Reported measurements

In the laboratory, Tl2Ba2Ca2Cu3O10 (tetragonal, I4/mmm, Z = 2) shows a cell volume V of 527 Å³. In the laboratory, Co2MnAl (Fm-3m, Z = 4, bulk) shows a cell volume V of 191 Å³. In the laboratory, K3Cs6Sb(AlSb3) (hexagonal, P63/mmc, 28 atoms per cell) shows a cell volume V of 1220 Å³. In the laboratory, K3CrO8 (I-42m, 24 atoms per cell, X-ray diffraction) shows a cell volume V of 343 Å³. In the laboratory, C2NSCl2F (P212121, Z = 4, 193 K, diffraction) shows a cell volume V of 576 Å³. In the laboratory, C5H11N2O4 (P1, Z = 2, 293 K, diffraction) shows a cell volume V of 383 Å³. In the laboratory, HgBa2CuO4 (P4/mmm, Z = 1, oxygen content 4+δ) shows a cell volume V of 143 Å³. In the laboratory, CdCO3 (R-3c, hexagonal axes, Z = 6, X-ray powder diffraction) shows a cell volume V of 342 Å³. According to lab measurements, Yb3Ga5O12 (garnet, Ia-3d, Z = 8, X-ray diffraction) has a cell volume V of 1820 Å³. According to lab measurements, InSe (P63/mmc, 8 atoms per cell) has a cell volume V of 231 Å³. In the laboratory, K2SnGe3O9 (P-3c1, 90 atoms per cell, diffraction) shows a cell volume V of 1290 Å³. According to lab measurements, DyMgPb (I4/mmm, Z = 4, 295 K, powder X-ray diffraction) has a cell volume V of 310 Å³.